First-principles data

1. monoclinic AgHg3As2Cl3 in C2/c, #15: r2SCAN+rVV10 energy above hull 0.0 meV/atom, cohesive energy 2.23 eV/atom, density 6.95 g/cm³, formation energy with spin-orbit coupling -0.513 eV/atom
2. ilmenite NaSbO3: r²SCAN gap slope with pressure 54.9 meV/GPa, calculated gap slope with log volume -4.07 eV, calculated least direct gap slope with log volume -4.38 eV, hydrostatic bulk modulus 74.2 GPa
3. SrLaIn in P3m1: r²SCAN plasmonic quality −ε1/ε2 at 633 nm 0.19, sunlight absorbed by an opaque piece 45 %, daylight through a 10 nm film 32 %, width of hyperbolic range 0.00 eV, mean interband ε2 from 800 to 2500 nm 37
4. orthorhombic Sr3Pd in Pnma, #62: r²SCAN transmittance of daylight through a film 10 nm thick 52 %
5. orthorhombic BaAuSn2As in Cmcm, #63: r2SCAN+rVV10 reflectance (450 nm) 53 %, reflectance (550 nm) 52 %, reflectance (633 nm) 53 %, reflectance (650 nm) 53 %
6. rhombohedral RuIrNi2Al4 in R-3m, #166, (11-20) face, 6.2 Å thick layer: r²SCAN surface energy 1.87 J/m2
7. O-for-As substitution at the Pt/GaAs interface, Pt(001) on GaAs(001), impurity sheet density 1.56×10¹⁴ cm⁻²: HSE06 (remark: a coarse k-mesh; a lone dopant may differ; an idealized interface; the same calculation in r2SCAN failed its lab check on Si and Ge) shift of the electron barrier (doped less clean) -0.27 eV
8. orthorhombic Gd2HfO5 in Pnma, #62, calculated at 300 K: r²SCAN lattice thermal conductivity 6.0 W/(m K), isotopically pure lattice thermal conductivity 6.1 W/(m K), lattice thermal conductivity in 100 nm grains 3.5 W/(m K), lattice thermal diffusivity 2.7 mm²/s, isochoric heat capacity 2.27 MJ/(m³ K), heat capacity weighted anharmonic linewidth percent of frequency 2.5
9. orthorhombic LiIO3 in Pna21, #33, (110) face, O termination above I and O, from the bulk band edges: r²SCAN surface electron affinity 1.78 eV
10. ZnTe in F-43m, Al on Zn's site next to a vacancy of Zn: HSE06 binding energy (positive if they attract) (Fermi level at the valence band's top) 0.17 eV, binding energy (positive if they attract) (Fermi level at mid-gap) 0.70 eV, binding energy (positive if they attract) (Fermi level at the conduction band's bottom) 0.70 eV, binding energy (positive if they attract) (between neutral defects) 2.41 eV
11. rhombohedral MgZnSe2 in R3m, #160: PBEsol lowest optical phonon at the zone centre (negative if imaginary) 49.67 cm⁻¹, mean electronic relative permittivity 6.006, mean lattice thermal conductivity at 300 K 11.37 W/(m K), lattice thermal conductivity across the c axis at 300 K 11.93 W/(m K), lattice thermal conductivity along the c axis at 300 K 10.24 W/(m K), mean lattice thermal conductivity at 300 K with a single isotope of each element 11.92 W/(m K)
12. cubic antiperovskite Sr3SnO: r2SCAN+rVV10 bulk modulus 51 GPa
13. α-AlAsO4, nitrogen incorporated on the oxygen sublattice, Wyck. 6c, x/a = 0.12, y/b = 0.71, z/c = 0.79: HSE06 transition level above valence band (+1/0) 1.41 eV, transition level below conduction band (+1/0) 4.87 eV, transition level above valence band (0/-1) 3.67 eV, transition level below conduction band (0/-1) 2.61 eV
14. tetragonal Sc2TiAl9 in P4/mmm, #123: r²SCAN resistivity times mean free path along worst axis 17.5 ×10⁻¹⁶ Ω m²
15. SbB3O6 in C2, holes: r2SCAN with spin–orbit coupling highest power factor over relaxation time (300 K) 8.8 ×10¹⁰ W/(m K² s), highest power factor over relaxation time (600 K) 19 ×10¹⁰ W/(m K² s), highest power factor over relaxation time (900 K) 26 ×10¹⁰ W/(m K² s)
16. trigonal BaGeRuO6 in P312, #149: r²SCAN formation energy -1.79 eV/atom
17. tetragonal WPd2Au in P4/mmm, #123: r²SCAN volume 15.6 Å³/atom
18. tetragonal YbGa4 in I4/mmm, #139: r²SCAN reflectance (450 nm) 60 %, reflectance (550 nm) 59 %, reflectance (633 nm) 56 %, reflectance (650 nm) 56 %
19. V2Nb2CN in P3m1: optB86b-vdW calculated band gap 0.00 eV
20. orthorhombic Tb2Ni2Sn in Immm, #71: r²SCAN unscreened plasma energy of free electrons 3.61 eV, least unscreened plasma energy over polarisations 2.96 eV, lowest plasmon 14.15 eV, plasmonic quality −ε1/ε2 at 633 nm 0.07, sunlight absorbed by an opaque piece 44 %, daylight through a 10 nm film 25 %
21. monoclinic In3AlAsSb3 in Cm, #8: r²SCAN volume 31.9 Å³/atom
22. triclinic PtInF6 in P-1, #2: r²SCAN gap slope with pressure 27.4 meV/GPa, calculated gap slope with log volume -0.83 eV, calculated least direct gap slope with log volume -0.83 eV, log moment slope with log volume -0.09, hydrostatic bulk modulus 30.4 GPa
23. orthorhombic VRh5Ir6 in Immm, #71: r²SCAN formation energy -0.17 eV/atom
24. tetragonal YZnGa5 in P4/mmm, #123: r²SCAN interband ε2 (3 eV) 12, interband ε2 (5 eV) 7.0
25. orthorhombic Ba5In4Te4S7 in Imm2, #44: r2SCAN+rVV10 rms displacement at 298 K (Ba, a) 0.102 Å, rms displacement at 298 K (Ba, b) 0.122 Å, rms displacement at 298 K (Ba, c) 0.125 Å, rms displacement at 298 K (In, a) 0.109 Å, rms displacement at 298 K (In, b) 0.121 Å, rms displacement at 298 K (In, c) 0.121 Å
26. Heusler FeCo2Ge in Fm-3m, #225: MS-PBEl magnetic moment 1.50 μB/atom [expt.: saturation moment per atom = 1.385 μB (full-Heusler)]
27. monoclinic B2Al2NAs3 in C2, #5: r²SCAN calculated band gap 0.38 eV
28. tetragonal AuInS2 in P42/m, #84: M05-2X calculated smallest direct gap 6.700 eV
29. orthorhombic Rh6Zn5Ga in Cmmm, #65: r²SCAN interband ε2 (3 eV) 12, interband ε2 (5 eV) 4.1
30. orthorhombic Tb2Tl in Pmmn, #59: r²SCAN net moment without 4f moments 0.90 μB per formula unit, magnetisation without 4f moments 0.12 T, spin polarisation at Fermi level percent without 4f moments 49
31. tetragonal Ti3Pt2Au in P4/mmm, #123: OFR2 volume 15.8 Å³/atom
32. triclinic (C12H14N2)Br2 in P-1, #2: r2SCAN+rVV10 electron density of states mass 4.9 m_e, effective density of conduction states at 300 K 2.7e+20 per cm³, distance to the next conduction band 0.25 eV, hole mass 5.9 m_e, hole density of states mass 13 m_e, effective density of valence states at 300 K 1.1e+21 per cm³